DFT (r2SCAN) run on Y2NiRh4P3 (P-4m2) finished: magnetic moment on the nickel atom = 0.51 μ_B
DFT (r2SCAN) run on Li₃Mn₂NpS₆ (No. 12) finished: magnetic moment on the manganese atom = 4.11 μ_B, magnetic moment on the neptunium atom = 2.98 μ_B
r2SCAN+U run on usovite-type Ba₂CaCuCr₂F₁₄ finished: magnetic moment on the copper atom = -0.77 μ_B, magnetic moment on the chromium atom = 2.38 μ_B
DFT (r2SCAN) run on ordered Sc₃In₁.₅Ga₀.₅ (No. 11) finished: magnetic moment on the gallium atom = -0.06 μ_B
DFT (r2SCAN) run on Mn3FePt12 (P4/mmm) finished: magnetic moment on the iron atom = 3.57 μ_B
DFT (r2SCAN) run on Sr2EuTeO6 (P21/c) finished: magnetic moment on the europium atom = 6.55 μ_B, magnetic moment on the tellurium atom = 0.03 μ_B
DFT (r2SCAN) run on YNi₄Pt₈ (No. 139) finished: magnetic moment on the yttrium atom = -0.03 μ_B, magnetic moment on the nickel atom = 0.96 μ_B
r2SCAN+U run on RbNpV₂O₈ (No. 12) finished: magnetic moment on the neptunium atom = 1.76 μ_B
r2SCAN+U run on KMoF₆ (No. 71) finished: magnetic moment on the molybdenum atom = 0.53 μ_B
r2SCAN+U run on Rb₂NaNpF₆ (No. 12) finished: magnetic moment on the neptunium atom = 3.43 μ_B
r2SCAN+rVV10 run on C₂₈H₂₂CuN₈O₆ (No. 2) finished: magnetic moment on the copper atom = 0.64 μ_B
DFT (r2SCAN) run on MoFe₅Pt₆ (No. 71) finished: magnetic moment on the molybdenum atom = -0.97 μ_B
DFT (r2SCAN) run on Rh₂Pd₃Pt₃ (No. 71) finished: magnetic moment on the rhodium atom = 1.17 μ_B
DFT (r2SCAN) run on Y₂CuGe (No. 11) finished: magnetic moment on the germanium atom = -0.03 μ_B
DFT (r2SCAN) run on CeNpSbN₂ (No. 107) finished: magnetic moment on the cerium atom = 0.12 μ_B, magnetic moment on the antimony atom = -0.06 μ_B, magnetic moment on the nitrogen atom = -0.13 μ_B
r2SCAN+U run on β-Mn2V2O7 (C2/m) finished: magnetic moment on the manganese atom = 4.14 μ_B, magnetic moment on the vanadium atom = 0.20 μ_B [experiment: Mn2V2O7 (alpha, triclinic, P-1): ordered moment = 5.19 μB (single crystal, for Mn, 4 K, single-crystal neutron diffraction refinement)]
r2SCAN+rVV10 run on MnGeTe3 (R-3) finished: magnetic moment on the manganese atom = 4.15 μ_B, magnetic moment on the tellurium atom = -0.07 μ_B
DFT (r2SCAN) run on Ba₂CeYO₆ (No. 14) finished: magnetic moment on the cerium atom = 0.05 μ_B
r2SCAN+rVV10 run on YbCd(OH)2Cl2 (P3m1) finished: magnetic moment on the ytterbium atom = 0.18 μ_B
DFT (r2SCAN) run on Li₄GdSbO₆ (No. 5) finished: magnetic moment on the gadolinium atom = 6.84 μ_B
DFT (r2SCAN) run on FeRh₂Pt₈ (No. 12) finished: magnetic moment on the iron atom = 3.54 μ_B, magnetic moment on the rhodium atom = 0.76 μ_B
r2SCAN+U+rVV10 run on RbSn₂VF₈ (No. 2) finished: magnetic moment on the vanadium atom = 1.52 μ_B
DFT (r2SCAN) run on YCo₉Ge₄ (No. 140) finished: magnetic moment on the yttrium atom = -0.05 μ_B
DFT (r2SCAN) run on Np₂Ti₂O₅S₂ (No. 139) finished: magnetic moment on the neptunium atom = 3.34 μ_B, magnetic moment on the titanium atom = 0.11 μ_B, magnetic moment on the sulfur atom = -0.03 μ_B